Calculated properties

compound, symmetry, case, method, remark, average volume per atom [Å³ per atom], measured
Ca3W2O9, R-3m, -, r2SCAN+D3(BJ)-ATM, -, 11.9, -
Li4Sn3S8, R-3m, -, r2SCAN, -, 20.3, -
HfNb6C2N5, Imm2, -, r2SCAN+D3(BJ), -, 10.9, -
UTe2Br, C2/m, -, r2SCAN+rVV10, -, 32.6, -
Chevrel-phase SrMo6Se8, -, -, r2SCAN, -, 21.8, -
Pt4Se, #114, -, r2SCAN, -, 16.2, -
CeZnN2, #166, -, r2SCAN, -, 17.0, -
SnGeMoO6, P42nm, -, r2SCAN, -, 10.9, -
Tb2Ni12As7, P-6, -, r2SCAN, -, 13.6, -
Sc4FeIn3, P4/mmm, -, r2SCAN, -, 20.9, -
Cu3NiO6, #12, -, r2SCAN+U, -, 10.1, -
La2Ni2Ag3, #12, -, r2SCAN, -, 20.3, -
hollandite KIr4O8, C2/m, -, r2SCAN, -, 12.5, "KIr4O8 (I4/m): volume 12.23 Å³/atom (110 K, diffraction)"
barium magnesium tantalate, #164, -, GAM, -, 14.2, volume 13.65 Å³/atom (diffraction)
InWO, #147, -, r2SCAN, -, 17.6, -
InGaSSe2, #9, -1% biaxial strain in the (010) plane, PBEsol, -, 25.1, -
Pt8NiPd, #83, -1.6% biaxial strain in the (001) plane, HSEsol, doubtful, 14.4, -
Te2Se2O3, #190, -, r2SCAN+rVV10, -, 21.7, -
RbNaOsO4, #82, -, MACE-MPA-0 (machine-learned potential), -, 22.2, -
HfSSe, #156, +2% biaxial strain in the (0001) plane, HSE06+D3(BJ), -, 23.2, -
Ni2AlZr2N5, #139, -, r2SCAN, -, 10.3, -
Mo3Fe2N, #213, -, r2SCAN, -, 12.5, -
LaY2Al, Amm2, -, r2SCAN, -, 28.5, -
niobium monocarbide, #216, -, PBEsol, -, 13.8, NbC (Fm-3m): volume 11.16 Å³/atom (diffraction)
TiNb2Cu, #99, -, r2SCAN, -, 16.2, -
TlNbOI4, #5, -, r2SCAN+rVV10, -, 32.3, -
K2AuBr2Cl2, #65, -, HSEsol, -, 30.7, -
Ni2CrSe4, #2, -, r2SCAN, -, 18.3, -
Cu2AuTe3, Cmcm, -, r2SCAN+D4, -, 24.8, -
KBH4, P42/nmc, -, "MACE-MPA-0 (a learned potential that was trained on PBE), at its own relaxed structure and not DFT's", -, 12.3, volume 12.01 Å³/atom (diffraction)
NiHf2N2, I4/mmm, -, r2SCAN, -, 11.7, -
Cs2CoSeSF, #8, +1% uniaxial strain along [11-20], PET-OMat-S+D3(BJ) (machine-learned potential), -, 23.1, -